First-principles data

r2SCAN meta-GGA predicts that LaRu<sub>6</sub>Ge<sub>3</sub>Si (P-6m2) has a volume of 15.5 Å³ per atom.
r2SCAN meta-GGA gives Ta<sub>2</sub>AuZn (P4mm) a volume of 16.7 Å³ per atom.
HSE06 hybrid DFT gives Na<sub>2</sub>ZnSnSeTe<sub>3</sub> (Cm) a volume of 34.3 Å³ per atom.
HSE06 hybrid DFT predicts that BaRh<sub>2</sub>GeP (Fmm2) has a volume of 20.6 Å³ per atom.
r2SCAN meta-GGA gives NiAg<sub>2</sub> (C2/m) (under an applied pressure of 16 GPa) a volume of 13.6 Å³ per atom.
GGA-PBEsol predicts that CsSiSe<sub>3</sub> (P-1) has a volume of 31.6 Å³ per atom.
r2SCAN+rVV10 predicts that NaCl-type scandium arsenide has a volume of 20.3 Å³ per atom. As measured, ScAs (Fm-3m) has a volume of 20.39 Å³/atom (diffraction).
r2SCAN meta-GGA predicts that Hf<sub>6</sub>C (P-3m1) has a volume of 19.8 Å³ per atom.
r2SCAN meta-GGA gives LuVPO (Pmma) (+1% biaxial strain in the (100) plane) a volume of 17.2 Å³ per atom.
PET-OMat-S (machine-learned potential) predicts that alpha-PbO2-type germania has a volume of 9.5 Å³ per atom. When GeO2 (P42/mnm) is measured, the volume is 9.22 Å³/atom (diffraction).
optPBE-vdW predicts that TiBr<sub>2</sub>I (Ama2) has a volume of 32.1 Å³ per atom.
HSE06 hybrid DFT predicts that K<sub>2</sub>Mg<sub>2</sub>AsBi (P4mm) has a volume of 30.2 Å³ per atom.
HISS gives diniobium carbide (P-3m1) a volume of 13.8 Å³ per atom.
r2SCAN meta-GGA gives BaLaCoGa6 (F-43m) a volume of 21.0 Å³ per atom.
r2SCAN+rVV10 gives La6SnSe5 (C2/m) a volume of 29.4 Å³ per atom.
GGA-PBEsol gives CrRh (Pmma) a volume of 12.4 Å³ per atom.